{"formula": "HfPtSn", "sg": "No. 216", "xc": "HSE06+D3", "a [Å]": 6.261, "measured": "a = 6.31 Å (diffraction)"}